Computed values

formula & space group & case & functional & remark & result & expt. \\
\hline
Y2NiF8 & C2/m & - & r2SCAN+U & - & shear modulus 40.8 GPa; E 107 GPa; Poisson's ratio σ 0.32; calculated density 4.51 g cm⁻³; K 95.5 GPa; universal anisotropy 3.7 & - \\
tetragonal RhNiCa$_{2}$Si$_{2}$ & #115 & - & DFT (r2SCAN) & - & ρλ product along the least favorable axis 25.1 ×10⁻¹⁶ Ω m²; spin polarization of the current 12 % & - \\
monoclinic ZrCaNa$_{2}$Si$_{2}$O$_{7}$F$_{2}$ & #14 & Vac$_{\mathrm{O}}$, 4e Wyckoff site, (x, y, z) = (0.13, 0.52, 0.23) & r2SCAN with HSE06 band edges & further charges may be stable & ZPL energy for electron capture by the +1 charge state 3.49 eV; lattice relaxation energy for electron capture by the +1 charge state 1.57 eV; average phonon energy for electron capture in charge state +1 70 meV; lower bound to the Huang-Rhys S factor for electron capture at a centre in charge state +1 22.4; classical energy barrier to non-radiative electron capture by the defect in charge state +1 0.59 eV; free-to-bound emission peak (radiative electron capture, initial q = +1) 1.92 eV & - \\
brownmillerite-type GaMnCa$_{2}$O$_{5}$ & #62 & T = 300 K & r2SCAN+U & - & κ$_{L}$ along a in a single 100 nm grain 3.4 W m-1 K-1; intragranular κ$_{lat}$ along the b axis (grain size 100 nm) 2.6 W m-1 K-1; κ$_{L}$ along c in a single 100 nm grain 3.4 W m-1 K-1 & - \\
tetragonal Pt$_{2}$Co$_{3}$Fe$_{3}$ & #99 & - & DFT (r2SCAN) & - & magnetic moment 1.90 μB/atom & - \\
orthorhombic MoCsSbO$_{6}$ & #46 & - & DFT (r2SCAN) & - & mean atomic volume 15.4 Å³/atom & - \\
fluorite CaF$_{2}$ & - & (110) in-plane biaxial strain of +3% & DFT (r2SCAN) & without LO-TO splitting & highest optical phonon frequency at Γ 322 1/cm & unstrained CaF2 (fluorite, Fm-3m): highest zone-centre phonon = 323 cm⁻¹ (single crystal, 300 K, Raman spectroscopy) \\
tetragonal ZnIr$_{2}$V & #123 & - & DFT (PBEsol) & - & bulk modulus B$_{0}$ 252 GPa & - \\
monoclinic Cu$_{2}$SiTe$_{3}$ & #8 & - & BEEF-vdW & - & mean atomic volume 27.4 Å³/atom & - \\
InSi23 & Pm-3n & - & DFT (r2SCAN) & - & ħω_p 1.68 eV; RMS Fermi velocity 3.56 ×10⁵ m/s; bulk resistivity × electron mean free path 63.4 ×10⁻¹⁶ Ω m² & - \\
In3AlSb4 & I-42m & - & r2SCAN+rVV10 & - & CBM effective mass 0.04 mₑ & - \\
Ni2InGe & P21/m & - & DFT (r2SCAN) & - & ħω_p 5.99 eV; RMS Fermi velocity 7.33 ×10⁵ m/s; bulk resistivity × electron mean free path 10.6 ×10⁻¹⁶ Ω m²; ω$_{p}$,min 4.93 eV; largest principal plasma frequency 7.23 eV; resistivity × MFP along the best axis 7.38 ×10⁻¹⁶ Ω m² & - \\
monoclinic Pu$_{3}$BiRb$_{3}$Se$_{8}$ & #12 & - & r2SCAN+rVV10 & - & convex hull distance ΔE$_{hull}$ 11 meV/atom; crystal binding energy relative to isolated atoms 4.05 eV per atom; calculated density 6.10 g cm⁻³; formation energy E$_{f}$ calculated with spin–orbit coupling (SOC) -1.510 eV per atom & - \\
tetragonal NiCo$_{2}$Hf & #123 & - & DFT (r2SCAN) & - & calculated density 11.5 g cm⁻³ & - \\
triclinic C$_{4}$H$_{12}$O$_{10}$Sr & #2 & - & r2SCAN+rVV10 & - & elastic tensor component C$_{24}$ 0.6 GPa; elastic tensor component C$_{25}$ 3.0 GPa; elastic tensor component C$_{26}$ 4.2 GPa; elastic tensor component C$_{34}$ -3.4 GPa; elastic tensor component C$_{35}$ 14.6 GPa; elastic tensor component C$_{36}$ 1.2 GPa & - \\
CuZn on a 4H-SiC(0001) substrate & - & - & DFT (r2SCAN) & - & γ$_{int}$ 2.34 J m⁻² & - \\